Computed values

DFT (LDA) gives WMoSSe3 in Pmn2_1 a harmonic average of the effective mass of holes over crystal directions of 0.828 m_0.
TASK gives Rb2TiCl4Br2 in I4/mmm (remark: doubtful) a harmonic average of the effective mass of holes over crystal directions of 1.775 m_0.
rev-vdW-DF2 predicts that Sn4AsI5 in C2/m has a harmonic average of the effective mass of holes over crystal directions of 0.117 m_0.
DFT (LDA) gives MgZnC in F-43m (1 + 1 superlattice) a harmonic average of the effective mass of holes over crystal directions of 0.245 m_0, a polycrystalline shear modulus in the Voigt-Reuss-Hill approximation of 86.95 GPa, an aggregate Young's modulus Y (VRH) of 213.7 GPa, a highest Gamma-point phonon wavenumber of the calculated cell of 443.6 cm-1, a Poisson's ratio (Voigt–Reuss–Hill average) of 0.229 and a polycrystalline P-wave velocity of 7.110 km/s.
DFT (r2SCAN) predicts that Al8PAs6Sb in R3m has a harmonic average of the effective mass of holes over crystal directions of 0.303 m_0.
DFT (PBEsol) predicts that Ca2CdH6 in Fm-3m (remark: doubtful: the gap is so narrow that the bands may be inverted) has a harmonic average of the effective mass of holes over crystal directions of 0.169 m_0.
DFT (LDA) predicts that SnZn3Se3Te in P3m1 (remark: doubtful: the gap is so narrow that the bands may be inverted) has a harmonic average of the effective mass of holes over crystal directions of 0.192 m_0.
r2SCAN+D3(BJ)-ATM predicts that Rb2Cu2SSe in Amm2 (remark: doubtful) has a harmonic average of the effective mass of holes over crystal directions of 0.618 m_0.
DFT (PBEsol) gives Cs2InF5 in P4/mmm (remark: doubtful) a harmonic average of the effective mass of holes over crystal directions of 5.174 m_0.
DFT (PBEsol) gives 2H-tungsten(IV) selenide (+3.38% shear strain between [1-100] and [11-20]) a harmonic average of the effective mass of holes over crystal directions of 0.885 m_0. In the lab, WSe2 (monolayer, P63/mmc) shows a hole mass of 0.45 m_e (monolayer, temperature dependence of Shubnikov-de Haas oscillation amplitude).
DFT (r2SCAN) predicts that Ba2CaAl2As4 in C2/m has a harmonic average of the effective mass of holes over crystal directions of 0.709 m_0.
HSE06+D3 gives nitrogen(IV) oxide in P-1 (at 4.5 GPa) (remark: doubtful) a harmonic average of the effective mass of holes over crystal directions of 1.318 m_0.
hybrid DFT (HSE06) gives KNaTe in P-62m a harmonic average of the effective mass of holes over crystal directions of 0.716 m_0.
r2SCAN+SOC gives K2PdS2 in Cmc21 (remark: doubtful) a harmonic average of the effective mass of holes over crystal directions of 1.539 m_0.
rVV10 gives C4O2Se4 in P2_1/c (+1.5% biaxial strain in the (010) plane, other dimensions held) (remark: doubtful) a harmonic average of the effective mass of holes over crystal directions of 2.695 m_0.
DFT (r2SCAN) predicts that MgZnSn2P4O16 in C2/m has a harmonic average of the effective mass of holes over crystal directions of 1.972 m_0.
DFT (PBEsol) predicts that CaZrPb2O6 in F-43m (remark: doubtful) has a harmonic average of the effective mass of holes over crystal directions of 1.483 m_0.
r2SCAN+rVV10 predicts that HfSn2ZrSe8 in P3m1 has a harmonic average of the effective mass of holes over crystal directions of 0.309 m_0.
DFT (r2SCAN) gives SrCa2NAs in P4/mmm a harmonic average of the effective mass of holes over crystal directions of 0.237 m_0.
PBEsol+D3 predicts that Ag2AlGaO4 in P-6m2 (2 + 2 superlattice) has a harmonic average of the effective mass of holes over crystal directions of 1.281 m_0.
TM gives Li2Au2SeS in C2/m (2 + 2 superlattice) a harmonic average of the effective mass of holes over crystal directions of 0.501 m_0.
DFT (PBEsol) gives FeSbTe in P21/c a harmonic average of the effective mass of holes over crystal directions of 0.646 m_0.
DFT (PBEsol) gives AgBTe2 in I-42d a harmonic average of the effective mass of holes over crystal directions of 0.208 m_0, a polycrystalline shear modulus in the Voigt-Reuss-Hill approximation of 25.05 GPa, an aggregate Young's modulus Y (VRH) of 66.97 GPa, a C11 of 101.2 GPa, a C12 of 54.11 GPa and a C13 of 57.27 GPa.
DFT (r2SCAN) predicts that GaVO4 in Cmcm has a harmonic average of the effective mass of holes over crystal directions of 1.792 m_0.
MGGAC predicts that ScAl6BP8 in P3m1 has a harmonic average of the effective mass of holes over crystal directions of 0.497 m_0.
MVS predicts that Mg4AsSe2Cl in I4/mmm has a harmonic average of the effective mass of holes over crystal directions of 0.599 m_0.
hybrid DFT (HSE06) predicts that PbCd3SeTe3 in Pmm2 (+0.5% biaxial strain in the (001) plane) (remark: doubtful) has a harmonic average of the effective mass of holes over crystal directions of 0.845 m_0.
LAK predicts that chalcopyrite MgSiN2 in I-42d (+2.4% biaxial strain in the (001) plane, other dimensions held) has a harmonic average of the effective mass of holes over crystal directions of 1.543 m_0, a total energy per atom referenced to zero strain of 15.48 meV per atom and a mean in-plane stress (negative in compression) of 9.353 GPa.
r2SCAN+D3(BJ) gives dehydroxylated pyrophyllite (Al2Si4O11) in P-1 a harmonic average of the effective mass of holes over crystal directions of 4.063 m_0.
DFT (r2SCAN) predicts that ordered W0.75Mo0.25O3 in I4mm (remark: doubtful) has a harmonic average of the effective mass of holes over crystal directions of 1.611 m_0.
rSCAN gives InBiSe2 in R3m a harmonic average of the effective mass of holes over crystal directions of 0.256 m_0.
DFT (PBEsol) gives CsLiSe in P-6m2 (remark: doubtful) a harmonic average of the effective mass of holes over crystal directions of 1.137 m_0.